Calculated properties

| Formula | Symmetry | Case | experimental value | Method | Remark | Volume [Å³/atom] |
|---|---|---|---|---|---|---|
| Co₈Fe | I4/mmm | -0.8% uniaxial strain along [100] | - | PET-OMat-S (machine-learned potential) | - | 10.9 |
| CoFe₄Ni₃ | Fmm2 | - | - | GGA-PBEsol | not the ground state | 10.5 |
| K4AcPu3O12 | C2/m | - | - | r2SCAN+U | - | 16.4 |
| Ti2Mn4Al3 | I4/mmm | - | - | r²SCAN | - | 14.7 |
| Bi₂Hf₃Ni₄Sb₂ | I4̄2m | - | - | r²SCAN | - | 20.4 |
| Rh | P6₃/mmc | -1% biaxial strain in the (0001) plane | unstrained Rh (Fm-3m): volume = 13.75 Å³/atom (diffraction) | PET-OMat-S (machine-learned potential) | - | 13.9 |
| AlCu₄Zn | C2/m | - | - | BEEF-vdW | - | 13.0 |
| C₃Y₂ | C2/m | - | - | r²SCAN | - | 14.1 |
| Al₅Cu₂Ni₂Si₃ | Fmm2 | - | - | GGA-PBEsol | - | 14.4 |
| Na₂SSeSr | P3m1 | 3 + 3 superlattice | - | SOGGA | - | 25.5 |
| IrOs₃Ta₁₂ | I4/mmm | - | - | MACE-MPA-0 (machine-learned potential) | - | 17.2 |
| AlAsGa₅N₅ | P3m1 | - | - | rev-vdW-DF2 | - | 13.1 |
| KNiPuS₃ | Cmcm | - | - | r²SCAN | - | 23.6 |
| GeLi₂RaSe₄ | I4̄2m | - | - | GGA-PBEsol | - | 25.9 |
| C16H10HgN4S4 | C2 | -2.4% biaxial strain in the (001) plane | unstrained C16H10HgN4S4 (C2): volume = 12.51 Å³/atom (105 K, diffraction) | HSE06+D3 | - | 12.4 |
| BeP₂Sn | I4̄2d | - | - | r2SCAN+rVV10 | - | 19.7 |
| AlGaIn₂PSb₃ | Pm | - | - | HSE | - | 29.7 |
| In₇Sn₂ | P3̄1m | - | - | GGA-PBEsol | - | 25.8 |
| S₄ScY₃ | Cmmm | - | - | r²SCAN | - | 20.3 |
| NiAl | P213 | - | NiAl (Pm-3m): volume = 11.96 Å³/atom (diffraction) | PET-OMAD-S (machine-learned potential) | - | 12.0 |
| O₅Ta₂ | C2/m | - | O5Ta2 (Pmmm): volume = 12.73 Å³/atom (diffraction) | HSE | - | 14.1 |
| CaCo₄Ge₄La | P4/mmm | - | - | HSE03 | - | 16.4 |
| CoLa₂O₆Rh | C2/m | - | - | r2SCAN+U | - | 12.3 |
| Au₃PdSn₆ | P3m1 | -1.6% biaxial strain in the (0001) plane | - | r²SCAN | - | 23.3 |